{"formula": "Pb3O4", "sg": "P42/mbc", "xc": "r2SCANh", "static dielectric constant": 14.9, "lab value": "static permittivity 17.8 (at 400 MHz)"}
{"formula": "Li3N", "sg": "P6/mmm", "case": "+1% biaxial strain in the (0001) plane", "xc": "r²SCAN", "static dielectric constant": 10.1, "lab value": "unstrained Li3N (P6/mmm): static permittivity 10.5 (in the basal plane, infrared reflectivity)"}
{"formula": "Hf2GeTiO8", "sg": "Cmm2", "xc": "PBEsol", "remark": "doubtful: two programs disagree under PBEsol", "static dielectric constant": 49.0}
{"formula": "hambergite (Be2(BO3)(OH))", "xc": "PBEsol", "static dielectric constant": 4.9}
{"formula": "La2MgMoO6", "sg": "P2_1/c, monoclinic", "xc": "r2SCAN+U and HSE06", "static dielectric constant": 23.4}
{"formula": "LiCu3Ti2O6", "sg": "C2/m, monoclinic", "xc": "r2SCAN+U", "static dielectric constant": 19.5}
{"formula": "Mg2Zn3SSe4", "sg": "R3m, rhombohedral", "xc": "r²SCAN", "static dielectric constant": 8.4}
{"formula": "Sr2B2O5", "sg": "P-1, triclinic", "xc": "r²SCAN", "static dielectric constant": 7.0}
{"formula": "KHS", "sg": "R3m, rhombohedral", "xc": "r²SCAN", "static dielectric constant": 5.6}
{"formula": "SnPbAuCl7", "sg": "P1, triclinic", "xc": "r²SCAN", "static dielectric constant": 16.7}
{"formula": "SnSe", "sg": "I4/m", "xc": "r²SCAN", "static dielectric constant": 14.3, "lab value": "SnSe (orthorhombic, distorted NaCl, Pnma): static permittivity 45"}
{"formula": "MgPb2S2Se", "sg": "I4/mmm, tetragonal", "xc": "PBEsol", "remark": "doubtful", "static dielectric constant": 74.0}
{"formula": "Al3O3N", "sg": "R-3m", "xc": "r²SCAN", "static dielectric constant": 10.0}
{"formula": "alpha-ZrNI", "sg": "Pmmn", "xc": "r2SCAN and r2SCAN+rVV10", "static dielectric constant": 15.6}
{"formula": "LiNb3O8", "sg": "C2/c, monoclinic", "xc": "r²SCAN", "static dielectric constant": 30.1, "lab value": "LiNb3O8 (P21/c): static permittivity 34"}
{"formula": "Ba2Gd2Si4O13", "sg": "C2/c", "xc": "r2SCAN and HSE06", "static dielectric constant": 10.5}